{"compound": "VNi₃", "space_group": "P6₃/mmc, hexagonal", "method": "DFT-r2SCAN", "mean atomic volume [Å^3/atom]": 10.9, "measured": "VNi3 (I4/mmm): volume = 11.31 Å³/atom (diffraction)"}
{"compound": "InTe₂", "space_group": "C2/m, monoclinic", "method": "r2SCAN+rVV10", "DOS(E_F) [per eV per atom]": 0.063}
{"compound": "Sc12Mg3Hf", "space_group": "P4/mmm", "method": "DFT-r2SCAN", "DOS(E_F) [per eV per atom]": 0.94}
{"compound": "La4ScMg5", "space_group": "P4/mmm", "method": "DFT-r2SCAN", "remark": "metallic, and in good metals electrons carry most of the heat", "K/μ": 1.76, "longitudinal sound velocity [km/s]": 3.98, "transverse sound velocity [km/s]": 2.26, "average elastic wave velocity v_m [km/s]": 2.52, "Debye temperature [K]": 242, "amorphous limit of the lattice thermal conductivity [W m-1 K-1]": 0.49}